First ionisation energy
- zirconium (Zr): 640 kJ/mol
- rubidium (Rb): 403 kJ/mol
- terbium (Tb): 566 kJ/mol
- dysprosium (Dy): 573 kJ/mol
- uranium (U): 598 kJ/mol
- plutonium (Pu): 581 kJ/mol
- tungsten (W): 759 kJ/mol
- neon (Ne): 2081 kJ/mol
- europium (Eu): 547 kJ/mol
- titanium (Ti): 659 kJ/mol